Q: What does MACE-MPA-0 (machine-learned potential) give for TiMoN2 (P-6m2, no. 187)?
A: The second-order elastic constant C44 is 86.11 GPa, the Poisson's ratio from the Hill-averaged bulk and shear moduli is 0.321, the longitudinal sound velocity v_l (polycrystalline) is 8.578 km/s, the aggregate shear-wave velocity V_S is 4.401 km/s and the θ_D^el is 685.2 K.

Q: What does PET-OMAD-S (machine-learned potential) give for CaGe2 (P-3m1)?
A: The second-order elastic constant C44 is 36.92 GPa, the Poisson's ratio from the Hill-averaged bulk and shear moduli is 0.277, the longitudinal sound velocity v_l (polycrystalline) is 4.390 km/s, the aggregate shear-wave velocity V_S is 2.439 km/s and the θ_D^el is 286.6 K.

Q: What does PET-OMAD-S (machine-learned potential) give for TiMo2Al (P4/mmm)?
A: The second-order elastic constant C44 is 48.33 GPa, the Poisson's ratio from the Hill-averaged bulk and shear moduli is 0.325, the longitudinal sound velocity v_l (polycrystalline) is 5.726 km/s, the aggregate shear-wave velocity V_S is 2.914 km/s and the θ_D^el is 391.6 K.

Q: What does PET-OMat-S (machine-learned potential) give for TaMoN (R3m, no. 160)?
A: The second-order elastic constant C44 is 66.61 GPa, the Poisson's ratio from the Hill-averaged bulk and shear moduli is 0.371, the longitudinal sound velocity v_l (polycrystalline) is 5.278 km/s, the aggregate shear-wave velocity V_S is 2.393 km/s and the θ_D^el is 343.3 K.

Q: What does MACE-MPA-0 (machine-learned potential) give for Zr2TaHfN4 (P-6m2, no. 187)?
A: The second-order elastic constant C44 is 128.2 GPa, the Poisson's ratio from the Hill-averaged bulk and shear moduli is 0.271, the longitudinal sound velocity v_l (polycrystalline) is 6.677 km/s, the aggregate shear-wave velocity V_S is 3.742 km/s and the θ_D^el is 547.4 K.

Task: estimate the PET-OMat-S (machine-learned potential) result for MnNbP2 (P-3m1, no. 164).
Answer: second-order elastic constant C44 169.0 GPa, Poisson's ratio from the Hill-averaged bulk and shear moduli 0.235, longitudinal sound velocity v_l (polycrystalline) 6.636 km/s, aggregate shear-wave velocity V_S 3.906 km/s and θ_D^el 525.8 K

Q: What does PET-OMAD-S (machine-learned potential) give for xenotime-type LuPO4 (at a pressure of 3 GPa)?
A: The second-order elastic constant C44 is 29.11 GPa, the Poisson's ratio from the Hill-averaged bulk and shear moduli is 0.307, the longitudinal sound velocity v_l (polycrystalline) is 5.130 km/s, the aggregate shear-wave velocity V_S is 2.706 km/s and the θ_D^el is 401.3 K.
As measured, LuPO4 (I41/amd) at ambient pressure has a C44 of 84.6 GPa (Brillouin scattering), a Poisson's ratio of 0.31 (Hill average of elastic constants measured by Brillouin scattering), a longitudinal speed of sound of 6.396 km/s (single crystal, Hill average of earlier measured single-crystal elastic constants), a transverse speed of sound of 3.35 km/s (as a Hill average, from the elastic constants) and a Debye temperature of 495 K (as a Hill average, from the elastic constants).

Task: estimate the PET-OMAD-S (machine-learned potential) result for PbGeSeTe (R3m).
Answer: second-order elastic constant C44 28.45 GPa, Poisson's ratio from the Hill-averaged bulk and shear moduli 0.264, longitudinal sound velocity v_l (polycrystalline) 3.092 km/s, aggregate shear-wave velocity V_S 1.751 km/s and θ_D^el 192.7 K

Q: What does revPBE give for L12 NbIr3?
A: The second-order elastic constant C44 is 242.7 GPa, the Poisson's ratio from the Hill-averaged bulk and shear moduli is 0.238, the longitudinal sound velocity v_l (polycrystalline) is 5.604 km/s, the aggregate shear-wave velocity V_S is 3.287 km/s and the θ_D^el is 438.3 K.

Task: estimate the PET-OMAD-S (machine-learned potential) result for Co2ZrSi2 (I4/mmm, no. 139) (at a pressure of 5 GPa).
Answer: second-order elastic constant C44 123.0 GPa, Poisson's ratio from the Hill-averaged bulk and shear moduli 0.266, longitudinal sound velocity v_l (polycrystalline) 7.211 km/s, aggregate shear-wave velocity V_S 4.069 km/s and θ_D^el 576.0 K

Task: estimate the PET-OMat-S (machine-learned potential) result for AgCuRu (P3m1, no. 156).
Answer: second-order elastic constant C44 44.82 GPa, Poisson's ratio from the Hill-averaged bulk and shear moduli 0.336, longitudinal sound velocity v_l (polycrystalline) 4.818 km/s, aggregate shear-wave velocity V_S 2.397 km/s and θ_D^el 328.6 K

Q: What does DFT (PBEsol) give for B2 CdAg?
A: The second-order elastic constant C44 is 59.08 GPa and the Poisson's ratio from the Hill-averaged bulk and shear moduli is 0.400.

Q: What does PET-OMAD-S (machine-learned potential) give for GaIn2P3 (P3m1, no. 156)?
A: The second-order elastic constant C44 is 29.55 GPa, the Poisson's ratio from the Hill-averaged bulk and shear moduli is 0.289, the empirical Vickers hardness estimate is 5.072 GPa, the longitudinal sound velocity v_l (polycrystalline) is 4.964 km/s, the aggregate shear-wave velocity V_S is 2.705 km/s and the θ_D^el is 312.9 K.

Task: estimate the PET-OMAD-S (machine-learned potential) result for LaAgSb2 (P4/nmm, no. 129) (at a pressure of 2 GPa).
Answer: second-order elastic constant C44 29.55 GPa, Poisson's ratio from the Hill-averaged bulk and shear moduli 0.307, longitudinal sound velocity v_l (polycrystalline) 3.726 km/s, aggregate shear-wave velocity V_S 1.967 km/s and θ_D^el 224.6 K
As measured, LaAgSb2 (layered tetragonal Sb-square-net structure, P4/nmm) at ambient pressure has a Debye temperature of 260 K (single crystal, calorimetric, relaxation calorimetry).

Q: What does PET-OMat-S (machine-learned potential) give for TaRhRu2 (P4/mmm, no. 123)?
A: The second-order elastic constant C44 is 168.8 GPa, the Poisson's ratio from the Hill-averaged bulk and shear moduli is 0.300, the longitudinal sound velocity v_l (polycrystalline) is 5.499 km/s, the aggregate shear-wave velocity V_S is 2.941 km/s and the θ_D^el is 398.6 K.

Task: estimate the PET-OMAD-S (machine-learned potential) result for ScGaPAs (R3m, no. 160).
Answer: second-order elastic constant C44 1.47 GPa and Poisson's ratio from the Hill-averaged bulk and shear moduli 0.431

Task: estimate the PET-OMat-S (machine-learned potential) result for WMoAgAl5 (P4/mmm, no. 123).
Answer: second-order elastic constant C44 85.90 GPa, Poisson's ratio from the Hill-averaged bulk and shear moduli 0.249, longitudinal sound velocity v_l (polycrystalline) 6.110 km/s, aggregate shear-wave velocity V_S 3.532 km/s and θ_D^el 467.1 K

Task: estimate the DFT (PBEsol) result for B2 CaCd (Pm-3m, no. 221).
Answer: second-order elastic constant C44 32.96 GPa, Poisson's ratio from the Hill-averaged bulk and shear moduli 0.258, longitudinal sound velocity v_l (polycrystalline) 3.685 km/s, aggregate shear-wave velocity V_S 2.103 km/s and θ_D^el 232.6 K

Q: What does PET-OMat-S (machine-learned potential) give for HfNb2CN2 (P-3m1, no. 164)?
A: The second-order elastic constant C44 is 152.3 GPa, the Poisson's ratio from the Hill-averaged bulk and shear moduli is 0.272, the longitudinal sound velocity v_l (polycrystalline) is 6.402 km/s, the aggregate shear-wave velocity V_S is 3.581 km/s and the θ_D^el is 526.0 K.

Task: estimate the DFT (PBEsol) result for PdTi (P4/mmm) (on the lattice of PdCd).
Answer: second-order elastic constant C44 54.31 GPa and spin polarization near the Fermi level 3.27 %

Q: What does PET-OMat-S (machine-learned potential) give for TaTiMoP3 (P3m1, no. 156)?
A: The second-order elastic constant C44 is 161.2 GPa, the Poisson's ratio from the Hill-averaged bulk and shear moduli is 0.240, the longitudinal sound velocity v_l (polycrystalline) is 6.480 km/s, the aggregate shear-wave velocity V_S is 3.792 km/s and the θ_D^el is 505.1 K.

Q: What does DFT (PBE) give for rock-salt ScBi (Fm-3m)?
A: The second-order elastic constant C44 is 20.72 GPa, the Poisson's ratio from the Hill-averaged bulk and shear moduli is 0.276, the longitudinal sound velocity v_l (polycrystalline) is 3.615 km/s, the aggregate shear-wave velocity V_S is 2.012 km/s and the θ_D^el is 221.3 K.

Task: estimate the PET-OMAD-S (machine-learned potential) result for defect chalcopyrite CdGa2Te4 (I-4, no. 82).
Answer: second-order elastic constant C44 26.03 GPa, maximum phonon frequency at Γ (simulation cell) 216.4 cm-1, Poisson's ratio from the Hill-averaged bulk and shear moduli 0.246, longitudinal sound velocity v_l (polycrystalline) 3.018 km/s, aggregate shear-wave velocity V_S 1.751 km/s and θ_D^el 183.5 K

Q: What does DFT (PBEsol) give for MgGeN2 (R3m, no. 160) (under biaxial strain of +1.5% in the (0001) plane)?
A: The second-order elastic constant C44 is 55.29 GPa, the strain energy per atom is 5.081 meV/atom, the mean in-plane stress (negative in compression) is 4.646 GPa, the Poisson's ratio from the Hill-averaged bulk and shear moduli is 0.269, the longitudinal sound velocity v_l (polycrystalline) is 7.130 km/s and the aggregate shear-wave velocity V_S is 4.007 km/s.